When beta-zinc diphosphide in P2<sub>1</sub>/c, #14 is calculated with r2SCAN meta-GGA, the c-axis hole mass m<sub>h</sub>,c is 0.18 m0, the hole effective mass along a* is 0.91 m0 and the effective hole mass parallel to b is 7.7 m0. Measurements on it find a hole mass of 4.27 m_e (along a, exciton reflectivity and transmission spectra). When MgCdNp<sub>2</sub>O<sub>8</sub> in Cmmm, #65 is calculated with r2SCAN meta-GGA, the m*<sub>h</sub>,a is 37 m0, the effective hole mass parallel to b is 37 m0 and the c-axis hole mass m<sub>h</sub>,c is 45 m0. When AgNpCl<sub>6</sub> in R-3, #148 is calculated with r2SCAN+rVV10, the m<sub>h</sub> (∥ ab) is 2.5 m0 and the c-axis hole mass m<sub>h</sub>,c is 3.3 m0. When Ca<sub>2</sub>YNbO<sub>6</sub> in C2/m, #12 is calculated with r2SCAN meta-GGA, the m<sub>h</sub>* (8° from c*) is 3.4 m0, the effective hole mass parallel to b is 3.9 m0 and the m<sub>h</sub>* (8° from a) is 5.5 m0. We ran r2SCAN meta-GGA on Na2Mg3H8 in C2/m and found that its m<sub>h</sub>* (4° from a) is 1.2 m0, its effective hole mass parallel to b is 1.4 m0 and its m<sub>h</sub>* (4° from c*) is 4.1 m0. We ran r2SCAN+rVV10 on K2Se2 in P-62m and found that its m<sub>h</sub> (∥ ab) is 3.0 m0 and its c-axis hole mass m<sub>h</sub>,c is 0.89 m0. When Ba3Zr2S7 in I4/mmm is calculated with r2SCAN+rVV10, the m<sub>h</sub> (∥ ab) is 1.6 m0 and the c-axis hole mass m<sub>h</sub>,c is 0.74 m0. We ran r2SCAN meta-GGA on PbVSbO<sub>6</sub> in P312, #149 and found that its m<sub>h</sub> (∥ ab) is 0.87 m0 and its c-axis hole mass m<sub>h</sub>,c is 0.50 m0. When Na<sub>6</sub>PtAs<sub>2</sub> in R-3m, #166 is calculated with r2SCAN meta-GGA, the m<sub>h</sub> (∥ ab) is 1.0 m0 and the c-axis hole mass m<sub>h</sub>,c is 2.2 m0. When C<sub>12</sub>H<sub>36</sub>Cl<sub>2</sub>P<sub>4</sub>W in I-42m, #121 is calculated with r2SCAN+rVV10, the m<sub>h</sub> (∥ ab) is 23 m0 and the c-axis hole mass m<sub>h</sub>,c is 18 m0. We ran r2SCAN+rVV10 on LiAgGa<sub>2</sub>Te<sub>4</sub> in I-4, #82 and found that its m<sub>h</sub> (∥ ab) is 0.63 m0 and its c-axis hole mass m<sub>h</sub>,c is 0.50 m0. We ran r2SCAN+U on LiAc<sub>3</sub>V<sub>2</sub>O<sub>9</sub> in C2, #5 and found that its effective hole mass parallel to b is 3.4 m0, its m* of holes at 3° from the c-axis is 7.5 m0 and its effective hole mass along a direction tilted 3° from the normal to the b–c plane is 19 m0. We ran r2SCAN+U on K<sub>3</sub>Ni<sub>2</sub>SbO<sub>6</sub> in C2/m, #12 and found that its effective hole mass 7° away from the [10−1] direction is 3.4 m0, its effective hole mass parallel to b is 20 m0 and its hole effective mass along [101] is 25 m0. We ran r2SCAN+rVV10 on TlRhO<sub>2</sub> in P2<sub>1</sub>/m, #11 and found that its effective hole mass 26° away from the [101] direction is 4.5 m0, its effective hole mass parallel to b is 5.0 m0 and its effective hole mass 9° away from the [10−1] direction is 12 m0. When Fe<sub>2</sub>NbBr<sub>8</sub> in C2/m, #12 is calculated with r2SCAN+U+rVV10, the c-axis hole mass m<sub>h</sub>,c is 4.2 m0. When PbInSe<sub>2</sub>Br in P2<sub>1</sub>/m, #11 is calculated with r2SCAN+rVV10, the effective hole mass parallel to b is 0.17 m0, the m<sub>h</sub>* (14° from c*) is 4.0 m0 and the m<sub>h</sub>* (14° from a) is 5.2 m0. When C<sub>30</sub>H<sub>26</sub>F<sub>8</sub>N<sub>4</sub>O<sub>2</sub> in P-1, #2 is calculated with r2SCAN+rVV10, the effective hole mass 8° away from the [011] direction is 5.5 m0, the effective hole mass along a direction tilted 7° from the normal to the b–c plane is 16 m0 and the effective hole mass 4° away from the [01−1] direction is 36 m0. We ran r2SCAN meta-GGA on Ba<sub>2</sub>EuPaO<sub>6</sub> in P2<sub>1</sub>/c, #14 and found that its m<sub>h</sub>* (10° from a) is 2.9 m0, its effective hole mass parallel to b is 3.4 m0 and its m<sub>h</sub>* (10° from c*) is 4.1 m0. We ran r2SCAN meta-GGA on Ba<sub>2</sub>AgF<sub>8</sub> in Immm, #71 and found that its m*<sub>h</sub>,a is 11 m0, its effective hole mass parallel to b is 11 m0 and its c-axis hole mass m<sub>h</sub>,c is 14 m0. We ran r2SCAN+rVV10 on Ba<sub>2</sub>AgGaS<sub>4</sub> in P2<sub>1</sub>/c, #14 and found that its effective hole mass parallel to b is 0.44 m0, its m<sub>h</sub>* (8° from c*) is 2.8 m0 and its m<sub>h</sub>* (8° from a) is 7.6 m0. When K<sub>2</sub>NaGaBr<sub>4</sub> in P2/m, #10 is calculated with r2SCAN+rVV10, the m* of holes at 8° from the c-axis is 1.6 m0, the effective hole mass parallel to b is 4.5 m0 and the effective hole mass along a direction tilted 8° from the normal to the b–c plane is 10 m0. When Rb<sub>3</sub>Bi<sub>3</sub>ZrS<sub>8</sub> in R-3m, #166 is calculated with r2SCAN+rVV10, the m<sub>h</sub> (∥ ab) is 0.70 m0 and the c-axis hole mass m<sub>h</sub>,c is 4.8 m0. We ran r2SCAN+rVV10 on CdPbI4 in C2/m, monoclinic and found that its m<sub>h</sub>* (10° from c*) is 0.57 m0, its m<sub>h</sub>* (10° from a) is 1.4 m0 and its effective hole mass parallel to b is 1.4 m0. We ran r2SCAN meta-GGA on Li<sub>6</sub>OsO<sub>6</sub> in R-3, #148 and found that its m<sub>h</sub> (∥ ab) is 6.2 m0 and its c-axis hole mass m<sub>h</sub>,c is 7.8 m0. We ran r2SCAN+rVV10 on K<sub>2</sub>BaNp<sub>2</sub>S<sub>7</sub> in I4/mmm, #139 and found that its m<sub>h</sub> (∥ ab) is 1.0 m0. When Rb<sub>2</sub>ReBr<sub>5</sub>F in I4mm, #107 is calculated with r2SCAN+rVV10, the m<sub>h</sub> (∥ ab) is 2.9 m0 and the c-axis hole mass m<sub>h</sub>,c is 1.8 m0. We ran r2SCAN+rVV10 on Zn<sub>3</sub>AsI<sub>3</sub> in Pm, #6 and found that its effective hole mass parallel to b is 0.18 m0, its m<sub>h</sub>* (13° from a) is 2.0 m0 and its m<sub>h</sub>* (13° from c*) is 2.3 m0. We ran r2SCAN+rVV10 on K2LiTmCl6 in P21/c and found that its m<sub>h</sub>* (6° from c*) is 4.0 m0, its m<sub>h</sub>* (6° from a) is 5.9 m0 and its effective hole mass parallel to b is 6.0 m0. We ran r2SCAN+U on LiNiMnO<sub>4</sub> in Imma, #74 and found that its c-axis hole mass m<sub>h</sub>,c is 1.4 m0, its effective hole mass parallel to b is 2.2 m0 and its m*<sub>h</sub>,a is 3.0 m0. We ran r2SCAN meta-GGA on LiAlSi2O6 in C2/c and found that its m* of holes at 10° from the c-axis is 1.5 m0, its effective hole mass parallel to b is 3.8 m0 and its effective hole mass along a direction tilted 10° from the normal to the b–c plane is 20 m0. When MgAu<sub>2</sub>O<sub>4</sub> in I4<sub>1</sub>/a, #88 is calculated with r2SCAN meta-GGA, the m<sub>h</sub> (∥ ab) is 0.62 m0 and the c-axis hole mass m<sub>h</sub>,c is 12 m0. When C<sub>22</sub>H<sub>24</sub>O<sub>8</sub> in P-1, #2 is calculated with r2SCAN+rVV10, the m* of holes at 3° from the c-axis is 2.6 m0 and the m<sub>h</sub>* (14° from a) is 23 m0.